compound  space group  system  theory  volume [Å³/atom]  experiment
Au2P2TeSe3  P1  -  vdW-DF-cx  23.6  -
In6PBi2Sb3  Cm  +2% uniaxial strain along [001]  DFT-PBEsol  34.2  -
Hg2Cd2MgSe5  R3m, no. 160  -  DFT-r2SCAN  28.6  -
CoScO3  Ibca  -  DFT-r2SCAN  11.0  -
L12 HfPt3  Pm-3m  -  DFT-HSE06  16.0  HfPt3 (P63/mmc): volume = 15.83 Å³/atom (diffraction)
AgNiSr2N  P4/mmm, no. 123  -  DFT-r2SCAN  21.1  -
Ga4As3N  P-43m, no. 215  -  DFT-r2SCAN  19.4  -
rokühnite (FeCl2·2H2O)  -  -  r2SCAN+U+rVV10  12.1  volume = 12.06 Å³/atom (diffraction)
AuNiSn4  I-4m2  -  SevenNet-l3i5 (machine-learned potential)  23.5  -
Lu3N2  P-3m1, no. 164  -  DFT-HSE06  16.7  -
NbTaK2O6  Imm2, no. 44  -  MACE-MPA-0 (machine-learned potential)  13.4  -
CuNi2Ru  P-6m2, no. 187  -  DFT-PBEsol  11.5  -
CuF2  Pbcn, no. 60  -  DFT-r2SCAN  11.4  CuF2 (P21/c): volume = 11.45 Å³/atom (diffraction)
Pd5NbMg4  P4/mmm, no. 123  -  DFT-r2SCAN  15.7  -
Cu4AuLa  F-43m, no. 216  -  r2SCAN+SOC  15.8  -
GaMoTiC  P-3m1, no. 164  -  DFT-r2SCAN  13.4  -
CdSr2I6  P-31m, no. 162  1.5 GPa  r2SCAN+D3(BJ)  39.3  -
Li2Y2IBr7  Cm  -  r2SCAN+D3(BJ)  30.3  -
La3PtAg2  Cmmm  -  DFT-r2SCAN  26.5  -
InRuY4  F-43m, no. 216  -  DFT-r2SCAN  26.5  -
HgCs2IBr3  Immm, no. 71  -  PET-MAD-S 1.6 (machine-learned potential)  43.3  -
CuW2  Fmmm, no. 69  -  DFT (LDA)  14.1  -
GaRh2Sc6  Immm, no. 71  -  DFT-r2SCAN  20.4  -
CeSi3N5  P2_12_12_1, no. 19  -  DFT-r2SCAN  11.7  -
Pu2Tl2Cl7  Cmmm, no. 65  -  r2SCAN+rVV10  29.6  -
ordered Si0.5Ge0.25Sn0.25  Fmm2, no. 42  +1.5% [001] uniaxial strain  DFT-HSE06  25.6  -
MoBe2KF8  R-3, no. 148  -  r2SCAN+U  12.9  -
Mn3O2F6  Pc, no. 7  -  r2SCAN+U  11.4  -
Nb0.233Ta0.767C  Fm-3m  random alloy  DFT-r2SCAN  11.1  -
HgZn4MgO6  C2, no. 5  -  PBEsol+D3(BJ)  10.3  -
Fe3Ni2Rh2  C2/m  -  DFT-r2SCAN  12.4  -
Pd2Au3Ga2  C2/m  -  DFT-r2SCAN  16.1  -